Computed values

## lithium boron nitride (I41/amd)
r2SCAN results
average volume per atom: 9.2 Å3/atom
experiment: Li3BN2 (P42/mnm): volume = 9.45 Å³/atom (diffraction)